Simulation summary

r2SCAN+rVV10 run on Mn3Te8 in #148 finished: worst-axis ρ_0λ = 41.8 ×10⁻¹⁶ Ω m², current spin polarization = 100 %
r2SCAN+rVV10 with HSE06 band edges run on Cmcm Ta3N5(001) on Pnma Ca2Ge(011) finished: valence band lineup (Ta3N5 measured from Ca2Ge) = -2.28 eV, conduction band lineup (Ta3N5 measured from Ca2Ge) = -0.74 eV
r2SCAN run on Ta3Cr in P4/mmm, on the lattice of Ta3W finished: mean nearest-neighbour distance = 2.830 angstrom, average distance from the Cr site to its 8 nearest neighbors = 2.830 angstrom
r2SCAN shifted to the HSE06 gap run on Mn3Sc3Se8 in #166 finished: computed excess of the optical onset over the energy gap = 0.25 eV, direct optical absorption onset E_onset at 10 μm⁻¹ = 0.83 eV, absorption coefficient at 589 nm from direct transitions = 11 per μm, ideal solar cell efficiency for a 0.5 μm thick absorber with direct absorption only = 13.1 %
r2SCAN+rVV10 with HSE06 band edges run on orthorhombic GeS in Pnma, Sm on Ge's site, in the growth that favours it most (remark: further charges may be stable) finished: midgap formation energy = 1.10 eV
PBEsol run on Sc4Ag2CuAl in R-3m, neutral Sc vacancy (8-fold site), 32-atom cell, from the pure elements finished: ΔE_f = 2.09 eV
PBEsol run on Mo3Ge in #123 finished: electronic DOS in a window of about ±0.2 eV centered on the Fermi energy = 1.032 states/eV per atom, mean Fermi speed = 3.946 10⁵ m/s, direction-averaged Drude plasma frequency = 6.324 eV, ħω_p,ab = 6.212 eV, unscreened plasma frequency along c = 6.543 eV, direction-averaged ρλ = 6.029 10⁻¹⁶ Ω m²
r2SCAN run on Mn3AlC in #221 finished: maximum local magnetic moment = 2.96 Bohr magnetons, spontaneous magnetization = 0.00 T, modulus of the electron spin polarization P(E_F) = 0.00 %, FM stabilisation energy against the most favourable competing order = -16 meV per magnetic atom; vs lab value: ordered moment = 1.25 μB (perovskite type, for Mn), net moment = 0.72 μB/atom (extrapolated to 0 K, from the saturation magnetisation, on an induction-melted alloy)
r2SCAN with spin–orbit coupling run on Cu2WS4 in P-42m, electrons finished: thermoelectric power (TEP) at room temperature with doping of 1e+18 per cubic centimetre = -577 uV/K, thermoelectric power (TEP) at room temperature with doping of 1e+19 per cubic centimetre = -380 uV/K, thermoelectric power (TEP) at room temperature with doping of 1e+20 per cubic centimetre = -190 uV/K, thermoelectric power (TEP) at room temperature with doping of 1e+21 per cubic centimetre = -64 uV/K
r2SCAN run on ZrTaFeRu in #99 finished: magnetic moment per atom = 0.26 μ_B/atom
HSE06 run on Zn3GaN3 in #10 finished: computed min. direct gap = 1.19 eV
r2SCAN+rVV10 run on K3O in #12 finished: cohesive energy = 2.29 eV per atom, density = 1.39 g/cc
r2SCAN with spin–orbit coupling run on MnCoIrGa in F-43m finished: orbital magnetic moment of iridium with spins along [1 −1 1] = -0.004 Bohr magnetons
r2SCAN+rVV10 run on amorphous Sb27Ge5Se68 (remark: a learned potential made the glass) finished: density = 4.95 g/cc
r2SCAN run on ScZrFeCu in F-43m finished: scandium 3d density of states at the Fermi energy per eV per scandium atom = 0.72, zirconium 4d density of states at the Fermi energy per eV per zirconium atom = 0.94, iron 3d density of states at the Fermi energy per eV per iron atom = 0.90, copper 3d density of states at the Fermi energy per eV per copper atom = 0.20
r2SCAN shifted to the HSE06 gap run on Ca2RhNbO6 in #14 finished: computed excess of the optical onset over the energy gap = 0.18 eV, direct optical absorption onset E_onset at 10 μm⁻¹ = 3.65 eV, absorption coefficient at 589 nm from direct transitions = 0.00 per μm, ideal solar cell efficiency for a 0.5 μm thick absorber with direct absorption only = 6.0 %
SevenNet-0 (machine-learned potential) run on CrB-type VB in Cmcm, -0.75% uniaxial strain along [100] finished: mean atomic volume = 9.1 Å³ per atom; vs lab value: unstrained VB (Cmcm): volume = 9.16 Å³/atom (295 K, diffraction)
PET-OMat-S (machine-learned potential) run on ordered Cd0.75Zn0.25Se in #38 finished: mean atomic volume = 28.3 Å³ per atom
r2SCAN run on TiPd2Au6 in C2/m finished: interband contribution to ε_2 at 3 eV = 13, interband contribution to ε_2 at 5 eV = 5.7
r2SCAN+rVV10 run on C2H18N8O8P2 in #2 finished: energy above the convex hull = 96 meV per atom, cohesive energy = 4.14 eV per atom, density = 1.78 g/cc
r2SCAN run on Mn5Ru6Si in #71 finished: shortest Ru–Si bond length = 2.50 angstrom, shortest Mn–Ru bond length = 2.54 angstrom
HSE06 run on CaF2 (calcium difluoride) in #225, Y dopant on a Ca site neighboring a vacancy on the Ca sublattice (YCa–VCa) finished: (0/1−) charge transition level above the VBM = 1.53 eV, (0/1−) charge transition level below the CBM = 7.92 eV
r2SCAN-L run on Co2MnGa in P4/mmm, started as P4/mmm (form 1) finished: magnetic moment per atom = 1.11 μ_B/atom; vs lab value: Co2MnGa (L21 full Heusler (Cu2MnAl type), Fm-3m): saturation moment per atom = 1.012 μB (magnetometry)
r2SCAN run on HfGeO4 (hafnium germanate) in #141 finished: electronic dielectric constant = 4.00, ε_ionic = 9.59, refractive index = 2.00, n_max − n_min = 0.104, below-gap reflectance = 0.111, electronic dipole polarizability = 8.31 Å³ per formula unit